The measured ionization potential of potassium is 4.34 eV.

The ionization potential of calcium is 6.11 eV.